Compound	Space group	Functional	Result	experiment
Ni4MnCl10	C2/m	r²SCAN+U	theoretical band gap 2.8 eV	-
P4O6S2	C2/c	r²SCAN+D4	magnetization M 0.0 μB/atom	-
NpOS	P4/nmm	r2SCAN	average volume per atom 16 Å3/atom	volume = 16.08 Å³/atom (100 K, diffraction)
AlInScN3	P3m1	PBEsol	bulk modulus B0 213 GPa	-
SrGeF	R-3m	r²SCAN, of the electrons alone, at long wavelengths	real part of the refractive index 2.903; optical birefringence 1.026	-
CuAgAl2S4	I-4	PBEsol	conduction-band effective mass 0.21 mₑ	-
layered VLiO2	R-3m	r2SCAN	formation enthalpy -2.6 eV atom⁻¹	-
GaCuMg	P63/mmc	PBEsol	theoretical band gap 0.0 eV	-
La4Ac2O6Te3	I4/mmm	r2SCAN	energy above the convex hull of competing phases 6 meV atom⁻¹	-
MnCo3O4	Pmn21	r²SCAN+U	crystal density 5.01 g/cm^3; energy above the convex hull of competing phases 8 meV atom⁻¹	-
Sr2TiMoO6	I4/m	r²SCAN+U	magnetization M 0.0 μB/atom	-
HgNaOBr	Pmma	PBE	average volume per atom 25 Å3/atom	-